Within PBEsol, In3Pb [Pm-3m] is found to have a volume of 27.0 Å³/atom. Within EAM (force field), monoclinic PdPtAuCu₂ [Cm] is found to have a volume of 13.8 Å³/atom. FrLiSe [P4/nmm] was studied in r2SCAN+rVV10, where its volume equals 29.6 Å³/atom. Within vdW-DF2, tetragonal ScZrBi [I4/mmm] ((110) in-plane biaxial strain of -1.5%) is found to have a volume of 25.8 Å³/atom. Within AM05, cubic La₃Ge [Pm3̄m] is found to have a volume of 27.8 Å³/atom. rhombohedral KTaO₃ [R3̄] was studied in r2SCAN, where its volume equals 15.2 Å³/atom. Experimentally, KTaO3 (Pm-3m) has a volume of 12.69 Å³/atom (298 K, diffraction). tetragonal LiZn₂GaS₄ [I4̄2m] was studied in r2SCAN, where its volume equals 19.7 Å³/atom. Within rev-vdW-DF2, tetragonal PbHg₄Se₂Te₃ [I4̄m2] is found to have a volume of 35.6 Å³/atom. rhombohedral AgGa₆Al₁₂ [R3̄] was studied in r2SCAN, where its volume equals 17.4 Å³/atom. Within r2SCAN, orthorhombic La₂AuGe₃ [Imm2] is found to have a volume of 23.9 Å³/atom. Within r2SCAN, orthorhombic PdIrGeSi [Cmmm] is found to have a volume of 14.8 Å³/atom. Within r2SCAN, tetragonal Hf₃TiCu₂ [P4mm] is found to have a volume of 17.7 Å³/atom.